Computed values

trigonal Ni2In3 (P-3m1, No. 164), -1.6% strain applied along the [11-20] axis / DFT (r2SCAN) / volume 17.5 Å^3/atom [measured: unstrained Ni2In3 (P-3m1): volume 17.65 Å³/atom (diffraction)]
hexagonal MgTiNb2 (P63/mmc, No. 194) / DFT (r2SCAN) / formation enthalpy 0.24 eV per atom